Measurements on EuF2 (Fm-3m) find a shear modulus of 30.79 GPa (fluorite, single crystal, 300 K, Hill average of single-crystal constants, ultrasonic pulse), a Poisson's ratio of 0.294 (fluorite, 300 K, Hill average, ultrasonic pulse), a C11 of 121.6 GPa (fluorite, single crystal, 77 K, ultrasonic) and a C12 of 43.4 GPa (fluorite, single crystal, 300 K, ultrasonic). fluorite europous fluoride was studied in optB86b-vdW, where its shear modulus (isotropic average) equals 30.3 GPa, its polycrystalline elastic modulus E equals 79.9 GPa, its ν (polycrystalline) equals 0.318, its C11 equals 116 GPa, its C12 equals 51.6 GPa and its C13 equals 51.6 GPa.
Measurements on HfN (Fm-3m) find a shear modulus of 174 GPa (rock salt), a Young's modulus of 420 GPa (ceramic, 298 K, 5% porosity), a Poisson's ratio of 0.25 (cubic), a C11 of 679 GPa (rock salt) and a C12 of 119 GPa (295 K, neutron scattering). Within vdW-DF-cx, B1 hafnium(III) nitride is found to have a shear modulus (isotropic average) of 164 GPa, a polycrystalline elastic modulus E of 414 GPa, a ν (polycrystalline) of 0.263, a C11 of 645 GPa, a C12 of 114 GPa and a C13 of 114 GPa.
In experiments on Cr3Si (Pm-3n), the shear modulus is 137 GPa, the Young's modulus is 350 GPa, the Poisson's ratio is 0.286, the C11 is 416 GPa and the C12 is 98.7 GPa. trichromium silicide (Cr$_3$Si) (Pm$\bar{3}$n, cubic) was studied in revTPSS, where its shear modulus (isotropic average) equals 172 GPa, its polycrystalline elastic modulus E equals 425 GPa, its ν (polycrystalline) equals 0.238, its C11 equals 536 GPa, its C12 equals 137 GPa and its C13 equals 137 GPa.
manganese tetraboride (MnB$_4$) (P2$_1$/c, monoclinic) was studied in r2SCAN+D3, where its shear modulus (isotropic average) equals 269 GPa, its polycrystalline elastic modulus E equals 615 GPa, its ν (polycrystalline) equals 0.142, its C11 equals 566 GPa, its C12 equals 84.7 GPa and its C13 equals 112 GPa.
Experimentally, LiCl (Fm-3m) has a shear modulus of 19.26 GPa (rock salt, 295 K, Hill average of single-crystal constants, ultrasonic pulse), a Young's modulus of 47.97 GPa (NaCl structure, polycrystal, 298 K, Voigt-Reuss-Hill average of single-crystal constants, from single-crystal elastic constants), a Poisson's ratio of 0.248 (rock salt, 295 K, Hill average of single-crystal constants, ultrasonic pulse), a C11 of 49.4 GPa (single crystal, 300 K) and a C12 of 22.6 GPa (rock salt, single crystal). Within r2SCAN0, rock salt lithium chloride is found to have a shear modulus (isotropic average) of 24.6 GPa, a polycrystalline elastic modulus E of 60.1 GPa, a ν (polycrystalline) of 0.220, a C11 of 62.5 GPa, a C12 of 22.4 GPa and a C13 of 22.4 GPa.
In the lab, KTaO3 (Pm-3m) shows a shear modulus of 124 GPa, a Young's modulus of 316 GPa, a Poisson's ratio of 0.27, a C11 of 431 GPa (cubic, single crystal, 298 K) and a C12 of 102.7 GPa (cubic perovskite, single crystal, Brillouin scattering). Within revPBE+D3, KTaO3 (Pm-3m) is found to have a shear modulus (isotropic average) of 126 GPa, a polycrystalline elastic modulus E of 311 GPa, a ν (polycrystalline) of 0.229, a C11 of 430 GPa, a C12 of 71.1 GPa and a C13 of 71.1 GPa.
Within AM05, L12 ZrRh$_3$ is found to have a shear modulus (isotropic average) of 127 GPa, a polycrystalline elastic modulus E of 324 GPa, a ν (polycrystalline) of 0.274, a C11 of 356 GPa, a C12 of 181 GPa and a C13 of 181 GPa.
Within HSE06+D3, scheelite-type barium molybdate(VI) is found to have a shear modulus (isotropic average) of 27.5 GPa, a polycrystalline elastic modulus E of 72.5 GPa, a ν (polycrystalline) of 0.316, a C11 of 103 GPa, a C12 of 58.9 GPa and a C13 of 46.2 GPa.
When B4C (R-3m) is measured, the shear modulus is 182 GPa (300 K) and the Poisson's ratio is 0.164 (polycrystal, from ultrasonic wave speeds). When B4C (rhombohedral, R-3m) is measured, the Young's modulus is 441 GPa (293 K). Within DFT (r2SCAN), tetraboron carbide (B$_4$C) (Cm, monoclinic) is found to have a shear modulus (isotropic average) of 213 GPa, a polycrystalline elastic modulus E of 496 GPa and a ν (polycrystalline) of 0.163.
Experiment gives Ba (Im-3m) a shear modulus of 4.9 GPa (bcc), a Young's modulus of 12.65 GPa (bcc), a Poisson's ratio of 0.28 (bcc), a C11 of 12.6 GPa (single crystal) and a C12 of 8 GPa (single crystal). Ba (Im-3m) was studied in PBE0, where its shear modulus (isotropic average) equals 5.14 GPa, its polycrystalline elastic modulus E equals 12.9 GPa, its ν (polycrystalline) equals 0.256, its C11 equals 11.0 GPa, its C12 equals 7.7 GPa and its C13 equals 7.7 GPa.
Experiment gives BeTe (F-43m) a C11 of 89 GPa (film, Raman frequencies of folded acoustic phonons). BeTe (F-43m) was studied in vdW-DF-cx, where its shear modulus (isotropic average) equals 39.4 GPa, its polycrystalline elastic modulus E equals 96.5 GPa, its ν (polycrystalline) equals 0.225, its C11 equals 96.5 GPa, its C12 equals 39.5 GPa and its C13 equals 39.5 GPa.
In experiments on CsI (Pm-3m), the shear modulus is 7.24 GPa (CsCl type, 298 K, Hill average of measured single-crystal constants, ultrasonic pulse), the Young's modulus is 18 GPa (cubic, 293 K, polycrystal average from single-crystal data), the Poisson's ratio is 0.27 (cubic, polycrystal, 293 K), the C11 is 24.6 GPa (300 K) and the C12 is 6.6 GPa (293 K). Within AM05, CsCl-type CsI (Pm-3m) is found to have a shear modulus (isotropic average) of 5.62 GPa, a polycrystalline elastic modulus E of 14.1 GPa, a ν (polycrystalline) of 0.253, a C11 of 21.1 GPa, a C12 of 3.7 GPa and a C13 of 3.7 GPa.
Within r2SCANh, Ti$_2$GeC MAX phase is found to have a shear modulus (isotropic average) of 118 GPa, a polycrystalline elastic modulus E of 287 GPa, a ν (polycrystalline) of 0.222, a C11 of 314 GPa, a C12 of 88.6 GPa and a C13 of 108 GPa.